| crystal | space group | system | theory | remark | result | experimental value |
|---|---|---|---|---|---|---|
| Pb4GeTe5 | I4 | - | vdW-DF2 | - | conduction-band effective mass 0.28 m_e | - |
| CaGe (calcium germanide) | Cmcm | neutral calcium vacancy (VCa), Ca-rich | r²SCAN | - | formation energy without structural relaxation 2.22 eV | - |
| TlVAsI6 | P312 | - | r2SCAN+U+rVV10 | - | atomic volume 38.6 Å³ per atom | - |
| Sc6YBiO12 (scandium yttrium bismuth oxide) | R-3 | - | r²SCAN | - | harmonic average of the effective mass of holes over crystal directions 2.009 m_e | - |
| RuSbS | P21/c | F on S's site | r2SCAN with HSE06 band edges | - | (+1/0) thermodynamic transition level above the valence band edge 0.61 eV; (+1/0) thermodynamic transition level below the conduction band edge 0.93 eV; (0/-1) thermodynamic transition level above the valence band edge 0.89 eV; (0/-1) thermodynamic transition level below the conduction band edge 0.65 eV | - |
| NH4Ge3O4(BO4) | P-1 | hole-type charge carriers | r2SCAN with spin–orbit coupling | The holes are so heavy that they may hop rather than move in bands, which the calculation assumes | Seebeck coefficient at 600 K and a carrier concentration of 1e+18 cm⁻³ 775 μV/K; Seebeck coefficient at 600 K and a carrier concentration of 1e+19 cm⁻³ 576 μV/K; Seebeck coefficient at 600 K and a carrier concentration of 1e+20 cm⁻³ 377 μV/K; Seebeck coefficient at 600 K and a carrier concentration of 1e+21 cm⁻³ 174 μV/K | - |
| LiInO2 | I41/amd | - | r²SCAN | - | rms vibrational amplitude of lithium in the c direction at 298 K 0.248 Å; rms displacement of Li perpendicular to c at 298 K 0.119 Å; rms vibrational amplitude of indium in the c direction at 298 K 0.074 Å; rms displacement of In perpendicular to c at 298 K 0.065 Å; rms vibrational amplitude of oxygen in the c direction at 298 K 0.096 Å; rms displacement of O perpendicular to c at 298 K 0.085 Å | - |
| ZrCo2SiC | Cmcm | - | r²SCAN | - | zirconium 4d occupation number per atom 3.0; band center ε_4d − E_F of occupied Zr states -3.24 eV; cobalt 3d occupation number per atom 7.8; band center ε_3d − E_F of occupied Co states -2.65 eV; silicon 3p occupation number per atom 3.0; band center ε_3p − E_F of occupied Si states -4.33 eV | - |
| Ti3MoN4 | Pm-3m | - | r²SCAN | - | B_0 310 GPa | - |
| isoferroplatinum (FePt3) | - | - | r2SCAN+DMFT at 600 K with a fixed double counting, paramagnetic | - | band gap of the paramagnetic state from DMFT 0.0 eV; equal-time local moment from DMFT 3.018 μ_B; long-lived local magnetic moment (DMFT) 2.86 μ_B | - |
| Cs3Ac3ThSe8 (cesium actinium thorium selenide) | R-3m | at 600 K | r2SCAN+rVV10 | - | cutoff frequency for 50% of the phonon heat transport 26 cm^-1; cutoff frequency for 90% of the phonon heat transport 78 cm^-1 | - |
| Al | P6/mmm | - | MS2 | - | DOS near E_F (about ±0.2 eV) 0.439 states/eV per atom; average v_F 13.53 10⁵ m/s | - |
| Sn2OF2 | P42/nmc | - | HSE06 | - | computed band gap 3.08 eV | - |
| ordered Hf0.5Zr0.5O2 | Pc | magnesium–silicon complex (MgHf–SiHf), an ordered alloy | r²SCAN | the host may rearrange around Mg_Hf–Si_Hf(0) | E_b (energy cost of separating the pair) for Mg_Hf^-1 + Si_Hf^+1 → (Mg_Hf-Si_Hf)^0 1.48 eV | - |
| intermetallic Nb2Au | Fmmm | - | r²SCAN | - | DOS at the Fermi level (SOC included) 0.64 per eV per atom | - |
| BaCaRu2O6 | Pmn21 | - | r²SCAN | - | atomic volume 12.2 Å³ per atom | - |
| intermetallic Hf3Fe2In | P4/mmm | - | r²SCAN | - | Im ε_inter at ħω = 3 eV 19; Im ε_inter at ħω = 5 eV 11 | - |
| InAl2GaAsBi3 | Pm | at 1 GPa | Hartree-Fock | - | atomic volume 31.0 Å³ per atom | - |
| Ba6ZrSe6S2 | I4/mmm | - | PET-OMAD-S+D3(BJ) (machine-learned potential) | - | atomic volume 33.5 Å³ per atom | - |
| Heusler Ni2MnSn | - | - | r²SCAN | - | lattice constant a 6.019 Å | a = 6.05 Å (L2_1 Heusler, 300 K, powder XRD) |
| intermetallic Hf3TaZn2 | P4/mmm | - | r²SCAN | - | Im ε_inter at ħω = 3 eV 16; Im ε_inter at ħω = 5 eV 8.3 | - |
| intermetallic Y2Pd2In | P4/mbm | - | r²SCAN | - | atomic volume 22.0 Å³ per atom | - |
| ordered Mg0.5Zn0.5 | Cmmm | - | r²SCAN | - | spectral width of the indefinite-permittivity range 0.00 eV; average imaginary part of the interband relative permittivity (800–2500 nm) 66 | - |
| hexagonal GeO2 | - | germanium vacancy (VGe) | r²SCAN | v_Ge(-4) may not be converged; v_Ge can rearrange into a lower defect | (-2/-4) thermodynamic transition level above the valence band edge 3.57 eV | - |
| BaCaSn2Cl8 | P-1 | - | r2SCAN+rVV10 | - | average Bader charge of Ba 1.63 e; average Bader charge of Ca 1.61 e; average Bader charge of Sn 1.35 e; average Bader charge of Cl -0.74 e | - |
| LaPd2Sb (lanthanum palladium antimonide) | R-3m | - | r²SCAN | - | abs. cross section per particle volume (small sphere in water, 400–700 nm) 20 μm²/μm³; abs. cross section per particle volume (small sphere in water, 700–1350 nm) 6.8 μm²/μm³ | - |
| Lu5BiSe4 (lutetium bismuth selenide) | Immm | on the lattice of Sc5BiSe4 | PET-OMat-S (machine-learned potential) | - | Hill shear modulus 35.03 GPa; polycrystalline Young's modulus (Hill) 94.69 GPa; Poisson's ratio (Voigt–Reuss–Hill average) 0.352; longitudinal wave velocity of the polycrystalline aggregate 3.805 km/s; transverse elastic wave velocity in the polycrystal 1.820 km/s; Θ_D (elastic) 217.5 K | - |
| ScGe3 | Cmcm | - | r²SCAN | - | max. phonon frequency 261 cm^-1; mean phonon frequency 162 cm^-1; Debye temperature from the mean lattice vibrational frequency 310 K; widest phononic band gap 0 cm^-1; zero-point vibrational energy (ZPVE) 30.1 meV/atom; c_V(298 K) 0.359 kJ/(kg K) | - |
| Sr2ZnPBi | P21/m | - | PBEsol | - | min. optical phonon freq. at Γ (imag. as negative) 38.41 cm^-1; κ_l,avg (300 K) 1.526 W m⁻¹ K⁻¹; lattice thermal conductivity (κ_xx + κ_yy + κ_zz)/3 at room temperature with one isotope per element 1.534 W m⁻¹ K⁻¹ | - |
| intermetallic Ba6Rh2Cu | C2/m | - | r2SCAN+rVV10 | - | interlayer d-spacing of the bulk 7.24 Å; closest interlayer contact distance 4.53 Å | - |
| Ba3Sr3P3ICl2 | Cm | -3.6% biaxial strain in the (001) plane | PBEsol | - | min. optical phonon freq. at Γ (imag. as negative) 58.62 cm^-1 | - |
| Fd-3m Lu2Ti2O7(110) on F-43m ZnSe(110) | - | - | r2SCAN+rVV10 with HSE06 band edges | - | barrier height for holes going from Lu2Ti2O7 to ZnSe -2.33 eV; barrier height for electrons going from ZnSe to Lu2Ti2O7 -0.398 eV | - |